DFT results

According to DFT-r2SCAN, a random alloy of Ba0.5Ca1.5CuO3 (Immm) has an enthalpy of formation of -2.31 eV/atom.

According to HSE06+D3, NH4Cl (P-43m) has a calculated smallest valence-to-conduction band separation at the same k-point of 6.61 eV.

At the DFT-r2SCAN level, B2 ScAl (Pm-3m) shows an unscreened intraband plasma energy of 3.66 eV, a position of the lowest plasmon resonance of 14.57 eV, a −Re(ε)/Im(ε) at a wavelength of 633 nm of 0.04, a solar energy absorption of an opaque layer of 44 %, a luminous transmittance T_lum for a 10 nm thin film of 17 % and a mean imaginary part of the interband dielectric function from 800 to 2500 nm of 18.

According to r2SCAN shifted to the HSE06 gap, Ca₂K₃O₆Pu (C2/m, no. 12) has a refractive index extrapolated to infinite wavelength of 1.81, an electronic dielectric constant of 3.28, an index of refraction at 589 nm of 1.84, a long-wavelength birefringence of 0.060, a birefringence at a wavelength of 589 nm of 0.067 and an Abbe value of 35.

According to DFT-r2SCAN, GeNiSr (C2/m, no. 12) (remark: metallic, and in good metals electrons carry most of the heat) has a B/G of 1.87, a longitudinal speed of sound of 4.03 km/s, a S-wave velocity VS of 2.25 km/s, a Debye sound velocity vD of 2.51 km/s, a T_Debye of 264 K and a lower limit of lattice thermal conductivity of 0.59 W/(m·K).

According to DFT-HSE06, MgTe (P4₂/mnm, no. 136) has an electronic dielectric constant of 4.78, a real part of the refractive index of 2.19, a birefringence of 0.000, a reflectivity below the band gap of 0.139 and an electronic polarizability αe of 9.25 Å³ per formula unit.

At the DFT-r2SCAN level, Na₃S₆TmY₂ (C2/m, no. 12) shows an energy separation ΔE to the next valence band of 0.00 eV.

At the GLLB-SC level, F (Fmmm) (at 3 GPa) shows a calculated minimum vertical band gap of 5.150 eV.

At the PBE0 level, oxygen-site nitrogen paired with an oxygen vacancy defect in β-Ga₂O₃ (C2/m, no. 12) shows an ε(2+/3+) − Ev of 1.41 eV, an ε(+/2+) − Ev of 1.82 eV and an ε(-/+) − Ev of 3.58 eV.

At the r2SCAN+rVV10 level, rhombohedral BaTiO₃(112̄0) with a tetragonal FePd(001) overlayer (remark: this method failed a lab check: work of separation) shows a work of separation of 1.65 J m⁻².

According to rVV10, a 2D slab of AgCrP₂S₆ (P2/c, no. 13) (layer count 2) (remark: not the ground state) has a magnetic moment of 0.30 μB per atom.

At the r2SCAN+rVV10 with HSE06 band edges level, zinc-site aluminum in BeTe₄Zn₃ (P4̄3m, no. 215) shows an ε(-/+) − Ev of 2.30 eV and an Ec − ε(-/+) of 0.48 eV.

At the DFT-r2SCAN level, Ba₃Er₄O₉ (R32, no. 155) shows a closest Er–O contact distance of 2.18 Å and a closest Ba–O contact distance of 2.68 Å.

At the DFT-r2SCAN level, the ScSe (112̄0) surface (P6̄m2, no. 187) (t_film = 5.4 Å) shows a DOS within ~0.2 eV of EF of 0.753 states/eV per atom.

According to HSE06 + spin-orbit coupling, Ag3PTe4 (Pmn21) has an intrinsic conductivity normalised by the relaxation time τ at 300 K of 3.1e-05 ×10¹⁸ per Ω m s, an intrinsic conductivity normalised by the relaxation time τ at 600 K of 0.015 ×10¹⁸ per Ω m s and an intrinsic conductivity normalised by the relaxation time τ at 900 K of 0.18 ×10¹⁸ per Ω m s.

According to r2SCAN+rVV10 with HSE06 band edges, interstitial H in Hg2GeSiAs4 (I-4) (in the growth that favours it most) has a formation energy for EF in the middle of the band gap of 1.09 eV.

At the DFT-r2SCAN level, Cu₉DyMg₂ (P6₃/mmc, no. 194) shows a bulk modulus B0 of 114 GPa.

At the DFT-r2SCAN level, Ca₄Cu₃In (Pmm2, no. 25) shows a principal EFG component Vzz at the In site of 8.79 ×10²¹ V/m², a ηQ(In) of 0.51, a size of the In NMR quadrupolar coupling CQ of 164 MHz and a highest pure quadrupole resonance frequency of indium of 26.8 MHz.

At the DFT-r2SCAN level, a-Zr-B (22 at.% B, balance Zr) (remark: a learned potential made the glass) shows a density ρ of 6.291 g/cm^3, an average atomic coordination of 11.71, an average bond distance of 3.002 Å and a formation energy per atom of -0.118 eV/atom.

According to SCAN, A-type Ce₂O₃ has a mean atomic volume of 15.6 Å³ per atom. Experimentally, Ce2O3 (P321) has a volume of 15.80 Å³/atom (diffraction).

According to r2SCAN+rVV10, Ag3Br2Cl2 (P-1) has an interband part of Im ε(ω) at a photon energy of 0.5 eV of 22, an interband part of Im ε(ω) at a photon energy of 0.75 eV of 24, an interband part of Im ε(ω) at a photon energy of 1 eV of 6.6, an interband part of Im ε(ω) at a photon energy of 1.25 eV of 0.98, an interband part of Im ε(ω) at a photon energy of 1.5 eV of 0.83 and an interband part of Im ε(ω) at a photon energy of 2 eV of 0.25.

According to DFT-r2SCAN, As₂Li₂MgZn (P4̄m2, no. 115) has a high-frequency dielectric constant ε∞ (r2SCAN) of 8.42.

At the DFT-HSE06 level, NbS₄V (Pmma, no. 51) shows a calculated smallest valence-to-conduction band separation at the same k-point of 0.89 eV.

According to DFT-r2SCAN, Sc7Sn3N2 (I4/mmm) has a closest Sc–N contact distance of 2.20 Å and a closest Sc–Sn contact distance of 3.02 Å.

At the DFT-r2SCAN level, VMnIrZn (F-43m) shows a mean atomic volume of 13.6 Å³ per atom.

According to DFT-r2SCAN, SnTeO4 (Pnc2) has a powder SHG coefficient of 4.00 pm/V, a largest second-harmonic generation d coefficient for all-parallel polarisations of 5.86 pm/V and a Miller's rule coefficient Δ of 0.053 pm/V.

At the HSE06 + spin-orbit coupling level, hole transport in aragonite-type BLaO₃ shows a (S²σ/τ)_max at T = 300 K of 22 ×10¹⁰ W/(m K² s), a (S²σ/τ)_max at T = 600 K of 33 ×10¹⁰ W/(m K² s) and a (S²σ/τ)_max at T = 900 K of 40 ×10¹⁰ W/(m K² s).

At the DFT-HSE06 level, MgTe₂Y (Amm2, no. 38) shows a maximum magnitude of the atomic-sphere moment μ(Y) of 0.17 μ_B.

According to DFT-r2SCAN, MoRuTaTi (P4mm, no. 99) has a 4d-projected electron count per Ru site in the occupied bands of 7.3 and a band center ε_4d − EF of occupied Ru states of -2.84 eV.

At the DFT-r2SCAN level, La3Pt2Zn9 (Immm) shows an average Bader volume of La of 21.9 Å3, an average Bader volume of Pt of 24.2 Å3 and an average Bader volume of Zn of 16.9 Å3.

At the DFT-r2SCAN level, SrCaAu10 (Pmmm) shows a CIELAB lightness of 81, a colour parameter a* of 7, a b* of 10 and a C* (CIELAB color) of 13.

At the DFT-r2SCAN level, Ir₂LaMg₃PdY₂ (Amm2, no. 38) shows a principal EFG component Vzz at the Pd site of 2.63 ×10²¹ V/m², a ηQ(Pd) of 0.17, a size of the Pd NMR quadrupolar coupling CQ of 42.0 MHz and a highest pure quadrupole resonance frequency of palladium of 12.5 MHz.